First-principles data

delafossite AgAlO2 (space group R-3m), +0.5% biaxial strain in the (0001) plane; r2SCAN meta-GGA; average volume per atom: 11 Å³/atom [experimental value: unstrained AgAlO2 (P63/mmc): volume 11.09 Å³/atom (diffraction)]
InCu4Ho (space group No. 216); r2SCAN meta-GGA; average volume per atom: 15 Å³/atom
Ni2CoFe (space group No. 139), -2.4% biaxial strain in the (001) plane; r2SCAN meta-GGA; average volume per atom: 11 Å³/atom
V2AgLiO4F4 (space group No. 13); HSE06+D3; average volume per atom: 11 Å³/atom [experimental value: volume 11.51 Å³/atom (100 K, diffraction)]
ordered Ta0.5Nb0.5B2 (space group No. 191), 2 + 2 superlattice; r2SCAN meta-GGA; average volume per atom: 9 Å³/atom
ordered Cs1.5K0.5AgH3 (space group No. 164); r2SCAN+rVV10; average volume per atom: 24 Å³/atom
PdBiAs (space group P213); r2SCAN meta-GGA; average volume per atom: 22 Å³/atom
C14H16Cl2N2O6 (space group No. 2); r2SCAN+rVV10; average volume per atom: 9 Å³/atom [experimental value: volume 9.91 Å³/atom (180 K, diffraction)]